crystal	symmetry	system	theory	remark	result	measured
Ga2NbO5	P-1	-	HSE06	the magnetic order is undecided	maximum local moment m_max 0.18 μB; magnetization 0.03 T	-
Mo2V2FeCoGa2	P-4m2	on the lattice of Mo2Mn2FeCoGa2	PBEsol+DMFT	-	largest persistent d-electron local moment in the paramagnet 0.954 μB; largest equal-time local magnetic moment of any d shell 2.019 μB; quasiparticle mass enhancement 1.672	-
Bi(SO3)F	P21/m	-	r2SCAN	-	largest ω_LO among the polar modes 1040 1/cm	-
Na2ZrSe3	C2/m	-	r2SCAN	-	V/N 24.0 A^3/atom	volume 23.81 Å³/atom (diffraction)
cubic YMg(100) on hexagonal SrAgP(10-10)	-	-	r2SCAN+rVV10 with HSE06 band edges	this method failed a lab check: a barrier's change between two metals on one substrate	electron Schottky barrier 0.89 eV; hole Schottky barrier 0.05 eV	-
Y2HfRh2	P4/mbm	-	r2SCAN	-	σ_abs/V for a small spherical nanoparticle in water at λ = 400–700 nm 13 μm²/μm³; σ_abs/V for a small spherical nanoparticle in water at λ = 700–1350 nm 5.2 μm²/μm³	-
C9H11BO4	P-1	-	HSE06	-	calculated smallest direct gap 4.69 eV; calculated electronic band gap E_g with SOC included 4.68 eV	-
RbSnClF2	Cm	-	r2SCAN+rVV10	-	ΔE_hull 53 meV per atom; cohesion energy 3.82 eV atom⁻¹; ρ 3.74 g/cm3; energy of formation including the spin-orbit interaction -2.341 eV atom⁻¹	-
Sr16Ti12O39	P1	-	r2SCAN+U	-	second-order elastic constant C11 273 GPa; second-order elastic constant C12 84.2 GPa; second-order elastic constant C13 90.3 GPa; second-order elastic constant C22 262 GPa; second-order elastic constant C23 89.9 GPa; second-order elastic constant C33 265 GPa	-
NiPSe3	C2/m	+1.2% biaxial strain in the (001) plane	optB86b-vdW	not the ground state	average DOS within approximately ±0.2 eV of the Fermi level 0.604 states/eV per atom; spin polarisation near the Fermi level 6.63 %; maximum atom-resolved spin moment 0.949 μB	-
ordered AuIn0.5Ga0.5O3	C2/c	-	r2SCAN	-	second-order elastic constant C11 402 GPa; second-order elastic constant C12 136 GPa; second-order elastic constant C13 132 GPa; second-order elastic constant C22 330 GPa; second-order elastic constant C23 69.6 GPa; second-order elastic constant C33 177 GPa	-
Cu2CdSnTe2Se2	Fmm2	-	r2SCAN+rVV10	-	Cu phonon band center 118 1/cm; Cd phonon band center 96 1/cm; Sn phonon band center 132 1/cm; Te phonon band center 116 1/cm; Se phonon band center 147 1/cm	-
ordered Ba0.5Sr0.5NiSn	Cm	-	PET-MAD-S 1.6 (machine-learned potential)	-	V/N 26.6 A^3/atom	-
Au9InBi2	P-1	-	r2SCAN	-	partial DOS of Au 5d states at E_F per eV and Au atom 0.087; partial DOS of In 5s states at E_F per eV and In atom 0.12; partial DOS of In 5p states at E_F per eV and In atom 0.41; partial DOS of Bi 6s states at E_F per eV and Bi atom 0.028; partial DOS of Bi 6p states at E_F per eV and Bi atom 0.51	-
AgCuAl2Te4	I-4	vacancy on the tellurium sublattice (VTe)	r2SCAN+rVV10 with HSE06 band edges	-	ZPL position for hole capture by a center of charge -1 1.24 eV; relaxation energy for hole capture in charge state -1 0.21 eV; average phonon energy ⟨ħω⟩ for hole trapping at a defect of charge -1 24 meV; lower-bound Huang-Rhys factor for capture of a hole by the defect with charge -1 9.0; classical barrier ΔE_b for non-radiative hole capture in the -1 charge state 1.24 eV; PL peak position for radiative hole capture by the -1 charge state 1.03 eV	-
Y3Rh3Ga8	Immm	-	r2SCAN	-	product of resistivity and electron mean free path along the least favourable axis 30.9 ×10⁻¹⁶ Ω m²	-
Hf5NbN6	C2/m	-	r2SCAN	-	bare plasma frequency ω_pl 5.59 eV; root-mean-square Fermi velocity 7.27 ×10⁵ m/s; product of resistivity and mean free path 12.3 ×10⁻¹⁶ Ω m²; min. plasma freq. 5.28 eV; maximum plasma frequency 6.17 eV; ρλ product along the best axis 10.8 ×10⁻¹⁶ Ω m²	-
Sc16IrGa6Al9	Fm-3m	-	r2SCAN	-	V/N 18.8 A^3/atom	-
Ti6C3N2	C2/m	-	r2SCAN	-	second-order elastic constant C46 0.5 GPa	-
glassy In0.87Hf0.13Ox	-	-	r2SCAN+rVV10	a learned potential made the glass	mass density 7.287 g/cm3; elastic modulus 121.586 GPa; average cation CN 5.791; average nearest-neighbor bond length 2.156 Å; energy of formation from the elements -2.071 eV atom⁻¹	-
LiMo4O6(PO4)4	P-1	-	r2SCAN+U	-	formation energy -2.19 eV atom⁻¹	-
La2Pd9Ga	Cmmm	-	r2SCAN	-	bare plasma frequency ω_pl 3.52 eV; root-mean-square Fermi velocity 4.59 ×10⁵ m/s; product of resistivity and mean free path 19.3 ×10⁻¹⁶ Ω m²; min. plasma freq. 2.98 eV; maximum plasma frequency 4.12 eV; ρλ product along the best axis 14.3 ×10⁻¹⁶ Ω m²	-
ErReB4	Pbam	(041) surface	r2SCAN	-	workfunction 4.08 eV	-
Ra2SrMoO6	C2/m	-	r2SCAN+U	-	V/N 16.3 A^3/atom	-
(110)-oriented Co4CuGa5 surface	P4/mmm	film thickness 4.0 Å	PBEsol+DMFT	-	largest persistent d-electron local moment in the paramagnet 0.982 μB; largest equal-time local magnetic moment of any d shell 1.598 μB; quasiparticle mass enhancement 3.243	-
Fe3InSnS2	R-3m	-	r2SCAN	-	incompressibility 72 GPa	-
SrYAuSe3	P2_1/m	-	r2SCAN + spin-orbit coupling	The undoped crystal's own electrons and holes change the coefficient by 10 μV/K or more up to 10¹⁹ per cm³ at 600 K and up to 10¹⁹ at 900 K, and the second set's often at heavier doping and lower temperature too. Those values, of which some even have their sign reversed, hang on the gap, and on giving electrons and holes the same relaxation time. r2SCAN usually makes a gap too narrow. HSE06 gives these bands a gap of 0.91 eV	300 K undoped thermopower along the axis of third-highest σ -526 uV/K; 600 K undoped thermopower along the axis of third-highest σ -243 uV/K; 900 K undoped thermopower along the axis of third-highest σ -134 uV/K	-
C22H20Mn2N4O12P2	P-1	-	r2SCAN+rVV10 shifted to the HSE06 gap	-	principal refractive index at 589 nm (29° from a) 1.54; RI at 589 nm (30° from the c axis) 1.75; refractive index for 589 nm light polarised at an angle of 50° to the b-axis 1.90	-
CdZn2S3	Cc	antisite sulfur on the zinc sublattice (SZn), 4a site (0.0, 0.25, 0.5), most favorable growth conditions for the defect	r2SCAN with HSE06 band edges	-	defect formation energy of the +2 charge state for E_F at the valence band edge 1.25 eV; defect formation energy of the +1 charge state for E_F at the valence band edge 1.50 eV; defect formation energy of the 0 charge state for E_F at the valence band edge 2.31 eV; defect formation energy of the -1 charge state for E_F at the valence band edge 4.12 eV; defect formation energy of the -2 charge state for E_F at the valence band edge 6.06 eV	-
K2HgSiSe4	I-42m	+2.4% uniaxial strain along [001]	vdW-DF2	-	V/N 30.7 A^3/atom	-
ZnIn4As4S	R3m	-	r2SCAN	-	lowest ω_opt(Γ) (< 0 if imaginary) 32.23 1/cm	-
KRbCu2ZrTe4	P2	-	SevenNet-l3i5 (machine-learned potential)	-	lowest ω_opt(Γ) (< 0 if imaginary) 39.32 1/cm	-